[r²SCAN] Mg2Ag2Zn3 [#12]: elastic constant (C44) = 38.4 GPa, elastic constant (C55) = 23.5 GPa, elastic constant (C66) = 18.1 GPa, elastic constant (C15) = -2.0 GPa, elastic constant (C25) = 7.1 GPa, elastic constant (C35) = 15.2 GPa
[r²SCAN] ZrPd2Si2 [#36]: reflectance (450 nm) = 44 %, reflectance (550 nm) = 47 %, reflectance (633 nm) = 49 %, reflectance (650 nm) = 50 %
[r²SCAN] Y2CuAuO4 [#187], at 300 kelvin: lattice thermal conductivity within one 100 nm grain (a) = 6.4 W/(m K), lattice thermal conductivity within one 100 nm grain (b) = 6.4 W/(m K), lattice thermal conductivity within one 100 nm grain (c) = 5.5 W/(m K)
[r2SCANh] La2Be2O5 [C2/c] (remark: without LO-TO splitting): highest zone-center phonon frequency = 843 cm⁻¹
[r2SCAN with HSE06 band edges] Mg3BN3 [#123], Al incorporated on the Mg sublattice (Al_Mg), crystallographic site 1a located at 0, 0, 0: transition level above valence band (+1/0) = 1.24 eV, transition level below conduction band (+1/0) = 0.02 eV
[HSE] calcium ferrite-type NaRh2O4: sizes of the largest moments within atomic spheres (Rh) = 0.29 μB, sizes of the largest moments within atomic spheres (O) = 0.27 μB
[r2SCAN+rVV10 with HSE06 band edges] SrLaAsSe [#160], F incorporated on the Se sublattice (F_Se), in the growth limit that most favours this defect: formation energy with Fermi level at valence band top (charge +1) = -0.53 eV, formation energy with Fermi level at valence band top (charge 0) = 0.82 eV
[r²SCAN] Ca4ScHf3As8 [#166]: resistivity times mean free path along worst axis = 79.7 ×10⁻¹⁶ Ω m²
[a dielectric-dependent hybrid+SOC] lead metastannate/La0.5Bi0.5Al0.75Sc0.25O3 interface, strained to GdScO3 (001): hole barrier from the first layer into the second = 0.165 eV, theoretical first layer's gap = 3.220 eV, theoretical second layer's gap = 4.354 eV
[r2SCAN+rVV10] Tl3YSb2S6 [#12]: distance to the next valence band = 0.05 eV
[r²SCAN] GaSi3C3N [#6], at 300 kelvin: cubic forces at classical thermal displacements percent of harmonic = 11, four phonon percent of heat carrying phonons scattering = 2, tunnelling percent of conductivity = 0.00
[r2SCAN+U] LaCoO3 [#15]: volume = 11.9 Å³ per atom [experimental value: volume 11.11 Å³/atom (diffraction)]
[DFT-LDA] TlSiS3 [#162]: bulk modulus = 37 GPa
[r²SCAN] Sc4GeAs2Se [#10], (10-1) surface plane, outermost layer Sc2GeAs, subsurface Sc2AsSe: work function = 4.47 eV
[rVV10] TiVPb2S8 [#164], same cell size and shape as TiVSn2S8: net magnetic moment = 0.08 μB per atom
[GGA-PBEsol] tetragonal SiS2 [I-42d], +1.12% shear strain between [110] and [001]: lowest optical phonon at the zone centre (negative if imaginary) = 114.5 cm⁻¹, mean electronic relative permittivity = 5.510, long-wavelength refractive index (mean over directions) = 2.347
[r2SCAN+rVV10] Ba2AmS6 [P42/nmc]: nearest neighbours (S–S) = 2.07 Å, nearest neighbours (Am–S) = 2.73 Å, nearest neighbours (Ba–S) = 3.24 Å
[r²SCAN] IrZnTl2 [#136]: bulk modulus = 93 GPa
[r2SCAN+rVV10] TaNF2 [#61]: density = 8.22 g/cm³, energy above competing phases = 6 meV/atom, cohesive energy = 6.34 eV/atom
[r²SCAN] La3Ga3Al2 [Cmcm]: absorption of a small sphere in water (400 to 700 nm) = 16 μm²/μm³, absorption of a small sphere in water (700 to 1350 nm) = 6.0 μm²/μm³
[r2SCAN+rVV10 with HSE06 band edges] I41/amd YSi2(101) on Pbcn MgTe2O5(010) (remark: this method failed a lab check: a barrier's change between two metals on one substrate): electron barrier = 0.94 eV, hole barrier = 2.33 eV
[r2SCAN+rVV10 with HSE06 band edges] Mg2Sn2As3P [#5], As monovacancy (V_As), Wyckoff 2a (0, 0.26, 0), at the chemical potential limit that most favors the defect: formation energy with Fermi level at valence band top (charge +1) = 1.41 eV, formation energy with Fermi level at valence band top (charge 0) = 1.93 eV, formation energy with Fermi level at valence band top (charge -1) = 2.71 eV
[r2SCAN+D3(BJ)] Bi2S2Te [#12], -0.75% axial strain in the [100] direction (remark: without LO-TO splitting): highest zone-center phonon frequency = 245 cm⁻¹
[r²SCAN] HfZrFe2 [Fm-3m]: states at the Fermi level = 0.37 per eV per atom